First-principles data

hexagonal TiGaAl (space group P-6m2)
functional: PET-OMAD-S (machine-learned potential)
lowest optical phonon at the zone centre (negative if imaginary): 113.9 cm⁻¹

trigonal LuGeTe₃ (space group P-31m)
functional: rVV10
lowest optical phonon at the zone centre (negative if imaginary): 35.73 cm⁻¹

α-SeO₂, sheared by +0.75% between the [110] and [001] axes
functional: HSE06+D3(BJ)
lowest optical phonon at the zone centre (negative if imaginary): 45.40 cm⁻¹

hexagonal CaHSCl (space group P6₃mc), with the lattice vectors of SrHSCl
functional: r2SCAN meta-GGA
lowest optical phonon at the zone centre (negative if imaginary): 17.01 cm⁻¹
mean electronic relative permittivity: 2.649
long-wavelength refractive index (mean over directions): 1.628
birefringence (extraordinary less ordinary index): -0.117

rhombohedral Au₃VSSe₃ (space group R3m), with the lattice vectors of Ag₃VSSe₃
functional: HSE06 hybrid DFT
lowest optical phonon at the zone centre (negative if imaginary): 25.50 cm⁻¹

cubic CaLiZrIn (space group F-43m)
functional: HSE12s+SOC
lowest optical phonon at the zone centre (negative if imaginary): 126.9 cm⁻¹

hexagonal RbCuSe (space group P6₃/mmc)
functional: PET-OMat-S (machine-learned potential)
lowest optical phonon at the zone centre (negative if imaginary): 44.05 cm⁻¹

tetragonal Ca₇Sb₃O₂ (space group I4/mmm)
functional: HISS
lowest optical phonon at the zone centre (negative if imaginary): 61.16 cm⁻¹

tetragonal Sc₂TiGaO (space group P4/mmm)
functional: SevenNet-0 (machine-learned potential)
remark: doubtful: it relaxed to a cell whose proportions differ from the given one's by over 8%
lowest optical phonon at the zone centre (negative if imaginary): 120.8 cm⁻¹

hexagonal Zr₃Zn₄Si₂ (space group P-62m)
functional: PET-OMAD-S (machine-learned potential)
lowest optical phonon at the zone centre (negative if imaginary): 106.2 cm⁻¹

tetragonal ordered CdSe₀.₅Te₀.₅ (space group I-42d), 2 GPa
functional: bond-order (force field)
lowest optical phonon at the zone centre (negative if imaginary): 70.70 cm⁻¹

rhombohedral Mg₆SeTe₅ (space group R3), under biaxial strain of +1% in the (10-10) plane
functional: r2SCAN meta-GGA
lowest optical phonon at the zone centre (negative if imaginary): 43.93 cm⁻¹

rhombohedral Bi₂Se₂Te (space group R3m)
functional: rev-vdW-DF2
lowest optical phonon at the zone centre (negative if imaginary): 39.21 cm⁻¹
mean lattice thermal conductivity at 300 K: 1.652 W/(m K)
lattice thermal conductivity across the c axis at 300 K: 2.073 W/(m K)
lattice thermal conductivity along the c axis at 300 K: 0.810 W/(m K)
mean lattice thermal conductivity at 300 K with a single isotope of each element: 1.658 W/(m K)
expt.: Bi2Se2Te (R-3m): thermal conductivity 1.45 W/(m K) (n-type, conductivity 8.3e4 S/m), thermal conductivity 1.45 W/(m K) (total, n-type)

monoclinic ordered GaAs₀.₅Sb₀.₅ (space group Cm)
functional: PET-OMAD-S (machine-learned potential)
lowest optical phonon at the zone centre (negative if imaginary): 47.55 cm⁻¹

rhombohedral GaSF (space group R3m), 8 GPa
functional: BEEF-vdW
lowest optical phonon at the zone centre (negative if imaginary): 115.7 cm⁻¹

Hf2SnS3Se3 (space group P3m1)
functional: r2SCAN+rVV10
lowest optical phonon at the zone centre (negative if imaginary): 18.54 cm⁻¹

tetragonal Ca₂Sc₂Si₂O (space group I4/mmm)
functional: r2SCAN meta-GGA
lowest optical phonon at the zone centre (negative if imaginary): 150.2 cm⁻¹

trigonal ZrMoSe₃Te (space group P3m1), 4 GPa
functional: r2SCAN+rVV10
lowest optical phonon at the zone centre (negative if imaginary): 28.92 cm⁻¹

MnRe3Ga4Si4 (space group I4mm)
functional: r2SCAN meta-GGA
lowest optical phonon at the zone centre (negative if imaginary): 106.8 cm⁻¹

cubic Cu₃IrZn₈ (space group Pm-3m)
functional: GGA-PBEsol
lowest optical phonon at the zone centre (negative if imaginary): 54.60 cm⁻¹

L10 MnPd (space group P4/mmm)
functional: HSE06 hybrid DFT
remark: not the ground state
lowest optical phonon at the zone centre (negative if imaginary): 187.6 cm⁻¹

tetragonal Hg₂SiS₄ (space group I-42m)
functional: HSE06 hybrid DFT
lowest optical phonon at the zone centre (negative if imaginary): 28.35 cm⁻¹

tetragonal Ag₃Pt₄Zn (space group I4/mmm)
functional: GGA-PBEsol
lowest optical phonon at the zone centre (negative if imaginary): 67.39 cm⁻¹

rhombohedral ordered AgCa₀.₅Sr₀.₅Cl₃ (space group R3)
functional: GGA-PBEsol
lowest optical phonon at the zone centre (negative if imaginary): 46.97 cm⁻¹
mean electronic relative permittivity: 3.495
long-wavelength refractive index (mean over directions): 1.869
birefringence (extraordinary less ordinary index): 0.006

trigonal BeZn₂Te₃ (space group P3m1), 0.5 GPa
functional: GGA-PBEsol
lowest optical phonon at the zone centre (negative if imaginary): 36.60 cm⁻¹

trigonal ordered Si₀.₄₃₇₅Ge₀.₅₆₂₅ (space group P3m1)
functional: PET-OMat-S (machine-learned potential)
lowest optical phonon at the zone centre (negative if imaginary): 38.34 cm⁻¹

trigonal ordered Hg₀.₂₅Zn₀.₇₅S₀.₇₅Te₀.₂₅ (space group P3m1)
functional: PET-OMAD-S+D3(BJ) (machine-learned potential)
lowest optical phonon at the zone centre (negative if imaginary): 14.60 cm⁻¹

Ruddlesden-Popper Sr₂TiO₄, under biaxial strain of +1% in the (110) plane
functional: GGA-PBEsol
lowest optical phonon at the zone centre (negative if imaginary): 104.2 cm⁻¹
mean lattice thermal conductivity at 300 K: 4.837 W/(m K)
lattice thermal conductivity across the c axis at 300 K: 5.380 W/(m K)
lattice thermal conductivity along the c axis at 300 K: 3.749 W/(m K)
mean lattice thermal conductivity at 300 K with a single isotope of each element: 4.850 W/(m K)
expt.: Sr2TiO4 (I4/mmm): thermal conductivity 2.9 W/(m K) (film, 200 nm, along c, 295 K, time-domain thermoreflectance)

D022 VPt₃ (space group I4/mmm), [110] axis strained uniaxially by -0.75%
functional: HSE06 hybrid DFT
lowest optical phonon at the zone centre (negative if imaginary): 89.10 cm⁻¹

stannite Cu₂CdGeTe₄, 1 GPa
functional: r2SCAN meta-GGA
lowest optical phonon at the zone centre (negative if imaginary): 42.11 cm⁻¹

tetragonal Bi₂OS₂ (space group P4/nmm), sheared by +6.75% between the [001] and [100] axes
functional: PET-OMat-S+D3(BJ) (machine-learned potential)
lowest optical phonon at the zone centre (negative if imaginary): 27.63 cm⁻¹

wurtzite InP (space group P63mc), +1.5% uniaxial strain along [1-100], other dimensions held
functional: r2SCAN meta-GGA
lowest optical phonon at the zone centre (negative if imaginary): 54.92 cm⁻¹